Reported measurements

| compound | cell volume V [Å³], measured |
|---|---|
| MnFe2O4 (Fd-3m, Z = 8, powder XRD) | 609.4 |
| TiC (rock-salt, Fm-3m, 8 atoms per cell) | 79.51 |
| La2Zn5Sn (Cmcm, 32 atoms per cell, 200 K, diffraction) | 696.4 |
| KClF4 (I4/mcm, 24 atoms per cell, single crystal, 100 K, single-crystal X-ray diffraction) | 392.1 |
| KMgF3 (cubic perovskite, Pm-3m, 5 atoms per cell) | 63.51 |
| K2Mo6Se6 (P63/m, 14 atoms per cell) | 316.4 |
| AlH12N3F6 (Aea2, Z = 4, diffraction) | 714.5 |
| Ti6Tl5AgSe27 (P31c, Z = 2, 175 K, diffraction) | 2008 |
| Ta5As4 (I4/m, Z = 2, diffraction) | 329.2 |
| C8H10N4NiO6S2 (P-1, 31 atoms per cell, 300 K, diffraction) | 309.6 |
| CdO (NaCl structure, Fm-3m, Z = 4, 298 K) | 103.4 |
| HfFe6Ge6 (P6/mmm, 13 atoms per cell, diffraction) | 175.1 |
| NaMnPO4 (Pnma, 28 atoms per cell, diffraction) | 320.8 |
| CaZn2Si2 (I4/mmm, Z = 2, single crystal, single-crystal X-ray diffraction) | 184.2 |
| Sm5Si3O13 (P63/m, 42 atoms per cell, diffraction) | 549.5 |
| AgI (F-43m, Z = 4, X-ray diffraction) | 275.1 |